DFT results

Calculations on electrons in the conduction band of DyP (dysprosium phosphide) (Fm-3m, #225) with hybrid DFT (HSE06) yield a Seebeck coefficient at 300 K (doping 1e+18 per cm³) of -6 μV/K, a Seebeck coefficient at 300 K (doping 1e+19 per cm³) of -6 μV/K, a Seebeck coefficient at 300 K (doping 1e+20 per cm³) of -7 μV/K and a Seebeck coefficient at 300 K (doping 1e+21 per cm³) of -16 μV/K. Calculations on the (010) surface of Sr3Pd2Ag2Ge4 (Immm) (ending in Sr3Pd2Ag2Ge4 over Sr3Pd2Ag2Ge4) with DFT (r2SCAN) yield a tensile surface stress averaged over directions of 0.6 N/m. With DFT (r2SCAN), we obtain for CaAl2SiO4(OH)4 (I41/a) an elastic constant (C11) of 177 GPa, an elastic constant (C12) of 41.3 GPa, an elastic constant (C13) of 74.7 GPa, an elastic constant (C33) of 203 GPa, an elastic constant (C44) of 69.2 GPa and an elastic constant (C66) of 65.9 GPa. With DFT (r2SCAN), we obtain for RhPtAgSn (F-43m) a nearest neighbours (Pt–Ag) of 2.77 Å, a nearest neighbours (Rh–Ag) of 2.77 Å and a nearest neighbours (Rh–Sn) of 2.77 Å. With G0W0@r2SCAN, we obtain for post-perovskite MgGeO3 (Cmcm) (atoms: as cut) a computed band gap by G0W0 of 5.65 eV. In the lab, MgGeO3 (Pbca) shows an optical gap of 5.68 eV (polycrystal, 295 K, diffuse reflectance). Calculations on HgNdRbTe3 (Cmcm, #63) with r2SCAN+rVV10 (remark: 4f levels left out) yield an energy above hull of 0.0 meV/atom, a density of 6.24 g/cm³ and a formation energy with spin-orbit coupling of -1.173 eV/atom. Calculations on a-SiO2-Al2O3-CaO (19 mol% Al2O3 and 6 mol% CaO, balance SiO2) with r2SCAN with HSE06's shift (remark: a learned potential made the glass) yield a computed Tauc gap of 6.645 eV and a refractive index at 633 nm of 1.507. Calculations on the Au(111)/Pr2O2S(0001) interface with r2SCAN+rVV10 yield a shortest distance across of 2.35 Å and an interface dipole of 1.28 eV.